DFT results

ZrCoAl [P$\bar{6}$2m, No. 189]
functional: DFT (r2SCAN)
energy above hull: 9 meV/atom
cohesive energy: 5.18 eV/atom
states at Fermi level: 0.58 per eV per atom
unenhanced Sommerfeld coefficient: 4.14 mJ/(mol K²)
density: 6.22 g/cm³

post-perovskite calcium stannate (CaSnO3)
functional: DFT-PBEsol
lowest optical phonon at the zone centre (negative if imaginary): 84.56 cm⁻¹
mean linear thermal expansion coefficient at 300 K: 9.364 10⁻⁶/K
mean Grüneisen parameter at 300 K: 1.458
heat capacity at constant pressure at 300 K: 100.50 J/(mol K)
entropy at 298.15 K: 97.55 J/(mol K)
lab value: CaSnO3 (Pnma): standard entropy = 83.7 J/(mol K) (298 K)

Ti2Zn2Sn [Cmmm], on the lattice of Sc2Zn2Sn
functional: PBEsol+DMFT
electronic heat capacity coefficient γ: 16.335 mJ/(mol K²)

Rh$_{3}$PtSi$_{2}$ [Pmc2$_{1}$, No. 26]
functional: DFT (r2SCAN)
energy above hull: 76 meV/atom
cohesive energy: 5.95 eV/atom
states at Fermi level: 0.59 per eV per atom
unenhanced Sommerfeld coefficient: 8.40 mJ/(mol K²)
density: 11.48 g/cm³
formation energy with spin-orbit coupling: -0.719 eV/atom

Cu$_{2}$CrS$_{4}$ [P$\bar{4}$2m, No. 111]
functional: r2SCAN+rVV10
vibrational entropy (50 K): 21.0 J/(mol K)
vibrational entropy (100 K): 59.5 J/(mol K)
vibrational entropy (200 K): 133.0 J/(mol K)
vibrational entropy (298 K): 189.7 J/(mol K)
vibrational entropy (600 K): 302.4 J/(mol K)
vibrational entropy (1000 K): 389.2 J/(mol K)

YAg2 [I4/mmm]
functional: DFT (r2SCAN)
energy above hull: 0.0 meV/atom
cohesive energy: 3.60 eV/atom
states at Fermi level: 0.38 per eV per atom
unenhanced Sommerfeld coefficient: 2.70 mJ/(mol K²)
density: 7.94 g/cm³

monoclinic AuNSc3 [C2/c]
functional: DFT (r2SCAN)
energy above hull: 0.0 meV/atom
cohesive energy: 5.39 eV/atom
states at Fermi level: 0.73 per eV per atom
unenhanced Sommerfeld coefficient: 8.60 mJ/(mol K²)
density: 6.82 g/cm³
formation energy with spin-orbit coupling: -1.356 eV/atom

Zr$_{3}$Cu$_{2}$In$_{3}$ [P$\bar{6}$2m, No. 189]
functional: DFT (r2SCAN)
energy above hull: 31 meV/atom
cohesive energy: 4.34 eV/atom
states at Fermi level: 0.73 per eV per atom
unenhanced Sommerfeld coefficient: 13.76 mJ/(mol K²)
density: 7.90 g/cm³

BaAg$_{5}$Se$_{4}$ [Immm, No. 71]
functional: r2SCAN+rVV10
energy above hull: 97 meV/atom
cohesive energy: 3.38 eV/atom
states at Fermi level: 0.40 per eV per atom
unenhanced Sommerfeld coefficient: 9.5 mJ/(mol K²)
density: 6.80 g/cm³

CrB [Cmcm]
functional: DFT (r2SCAN)
energy above hull: 7 meV/atom
cohesive energy: 5.26 eV/atom
states at Fermi level: 0.53 per eV per atom
unenhanced Sommerfeld coefficient: 2.50 mJ/(mol K²)
density: 6.31 g/cm³
lab value: density = 6.1 g/cm³ (288 K)

Ir3Co4Ag [Cm]
functional: PBEsol+DMFT
electronic heat capacity coefficient γ: 90.40 mJ/(mol K²)

double perovskite barium manganese tungstate (Ba2MnWO6) [Fm$\bar{3}$m, No. 225], element: Mn
functional: a learned potential, harmonic, on a structure that the potential relaxed and DFT didn't
ratio of the lowest phonon gap's upper edge to its lower (1 if there is no gap) by a learned potential: 1.03
zero-point energy by a learned potential: 56.1 meV per atom
vibrational entropy at 298 K by a learned potential: 241 J/(mol K)
mean frequency of Mn's vibrations by a learned potential: 204 cm⁻¹
root-mean-square displacement of Mn along one axis at 298 K by a learned potential: 0.069 Å

La$_{5}$YSe$_{6}$ [C2/m, No. 12]
functional: r2SCAN+rVV10
energy above hull: 6 meV/atom
cohesive energy: 5.71 eV/atom
states at Fermi level: 0.61 per eV per atom
unenhanced Sommerfeld coefficient: 17.4 mJ/(mol K²)
density: 6.37 g/cm³

monoclinic barium carbonate (BaCO3)
functional: PET-OMAD-S (machine-learned potential)
lowest optical phonon at the zone centre (negative if imaginary): 63.70 cm⁻¹
mean linear thermal expansion coefficient at 300 K: 15.23 10⁻⁶/K
mean Grüneisen parameter at 300 K: 1.124
heat capacity at constant pressure at 300 K: 85.45 J/(mol K)
entropy at 298.15 K: 115.30 J/(mol K)
lab value: BaCO3 (Pnma): linear thermal expansion coefficient = 23.2 10⁻⁶/K (powder, 298 to 1067 K, synchrotron X-ray diffraction), standard entropy = 112.1 J/(mol K) (298 K); BaCO3 (witherite, Pnma): heat capacity = 85.4 J/(mol K) (298 K)

Ca3Au7Ga4 [C2/m]
functional: DFT (r2SCAN)
energy above hull: 12 meV/atom
cohesive energy: 3.59 eV/atom
states at Fermi level: 0.36 per eV per atom
unenhanced Sommerfeld coefficient: 11.8 mJ/(mol K²)
density: 10.6 g/cm³
formation energy with spin-orbit coupling: -0.634 eV/atom

gallium vanadate (GaVO4) [Cmcm, No. 63]
functional: r2SCAN, harmonic, at constant volume
harmonic heat capacity at 298 K by r2SCAN: 106.8 J/(mol K)

CaCo$_{2}$SiSb [Fmm2, No. 42]
functional: PBEsol+DMFT
electronic heat capacity coefficient γ: 11.135 mJ/(mol K²)

Ca$_{2}$Zn$_{6}$Ge$_{3}$ [P$\bar{6}$2m, No. 189]
functional: DFT (r2SCAN)
energy above hull: 0.0 meV/atom
cohesive energy: 2.61 eV/atom
states at Fermi level: 0.18 per eV per atom
unenhanced Sommerfeld coefficient: 4.7 mJ/(mol K²)
density: 5.59 g/cm³

BaRh$_{2}$Zn$_{3}$ [P6/mmm, No. 191]
functional: a learned potential, harmonic, at constant volume, without any electrons' part, on a structure that the potential relaxed and DFT didn't
harmonic heat capacity at 298 K by a learned potential: 144.0 J/(mol K)

antifluorite potassium sulfide (K2S)
functional: r2SCAN+rVV10
isochoric heat capacity (50 K): 29.1 J/(mol K)
isochoric heat capacity (100 K): 55.5 J/(mol K)
isochoric heat capacity (200 K): 69.0 J/(mol K)
isochoric heat capacity (298 K): 72.0 J/(mol K)
isochoric heat capacity (600 K): 74.1 J/(mol K)
isochoric heat capacity (1000 K): 74.7 J/(mol K)
lab value: heat capacity = 74.68 J/(mol K) (298.15 K)

a-As$_{23}$Se$_{77}$ (at.%)
functional: r2SCAN+rVV10
remark: a learned potential made the glass
vibrational entropy at 300 K: 5.21 k_B per atom
zero-point energy: 25.2 meV/atom

Mn$_{3}$Ni [I4/mmm, No. 139]
functional: DFT (r2SCAN)
energy above hull: 43 meV/atom
cohesive energy: 3.69 eV/atom
states at Fermi level: 0.59 per eV per atom
unenhanced Sommerfeld coefficient: 5.52 mJ/(mol K²)
density: 6.95 g/cm³

Sc$_{12}$Co$_{6}$Pt [Im$\bar{3}$, No. 204]
functional: DFT (r2SCAN)
energy above hull: 94 meV/atom
cohesive energy: 4.59 eV/atom
states at Fermi level: 0.80 per eV per atom
unenhanced Sommerfeld coefficient: 35.9 mJ/(mol K²)
density: 5.15 g/cm³
formation energy with spin-orbit coupling: -0.258 eV/atom

Pd3SnO5 [P2/m]
functional: PET-MAD, harmonic, on a structure that the potential relaxed and DFT didn't
ratio of the lowest phonon gap's upper edge to its lower (1 if there is no gap) by a learned potential: 1.01
zero-point energy by a learned potential: 66.2 meV per atom
vibrational entropy at 298 K by a learned potential: 178.2 J/(mol K)

ZrFe$_{3}$B$_{2}$ [P6/mmm, No. 191]
functional: DFT (r2SCAN)
energy above hull: 223 meV/atom
cohesive energy: 5.65 eV/atom
states at Fermi level: 0.55 per eV per atom
unenhanced Sommerfeld coefficient: 7.74 mJ/(mol K²)
density: 7.22 g/cm³

Mg$_{3}$SnN [Pm$\bar{3}$m, No. 221]
functional: DFT (r2SCAN)
energy above hull: 91 meV/atom
cohesive energy: 3.12 eV/atom
states at Fermi level: 0.58 per eV per atom
unenhanced Sommerfeld coefficient: 6.85 mJ/(mol K²)
density: 4.12 g/cm³
formation energy with spin-orbit coupling: -0.490 eV/atom

1T-niobium diselenide (NbSe2), -0.75% strain applied along the [1$\bar{1}$00] axis
functional: PBEsol+DMFT
electronic heat capacity coefficient γ: 4.968 mJ/(mol K²)
lab value: unstrained NbSe2 (P63/mmc): Sommerfeld coefficient = 20.49 mJ/(mol K²)

YSiTe$_{3}$ [P$\bar{3}$1m, No. 162]
functional: r2SCAN+rVV10
isochoric heat capacity (50 K): 54.5 J/(mol K)
isochoric heat capacity (100 K): 87.5 J/(mol K)
isochoric heat capacity (200 K): 109.5 J/(mol K)
isochoric heat capacity (298 K): 117.0 J/(mol K)
isochoric heat capacity (600 K): 122.5 J/(mol K)
isochoric heat capacity (1000 K): 124.0 J/(mol K)

La$_{12}$Ni$_{6}$Al [Im$\bar{3}$, No. 204]
functional: DFT (r2SCAN)
energy above hull: 5 meV/atom
cohesive energy: 4.39 eV/atom
states at Fermi level: 0.95 per eV per atom
unenhanced Sommerfeld coefficient: 42.4 mJ/(mol K²)
density: 6.44 g/cm³

La$_{2}$IrS [R$\bar{3}$m, No. 166]
functional: r2SCAN+rVV10
energy above hull: 60 meV/atom
cohesive energy: 6.33 eV/atom
states at Fermi level: 0.59 per eV per atom
unenhanced Sommerfeld coefficient: 5.52 mJ/(mol K²)
density: 7.98 g/cm³
formation energy with spin-orbit coupling: -1.517 eV/atom

Ni4Cu5Al3 [P3m1]
functional: PBEsol+DMFT
electronic heat capacity coefficient γ: 14.51 mJ/(mol K²)

Au$_{2}$NiRhO$_{4}$ [R$\bar{3}$m, No. 166], 2:2 superlattice
functional: PBEsol+DMFT
remark: doubtful: the k-mesh, or the interpolation on it, may be too coarse
electronic heat capacity coefficient γ: 18.064 mJ/(mol K²)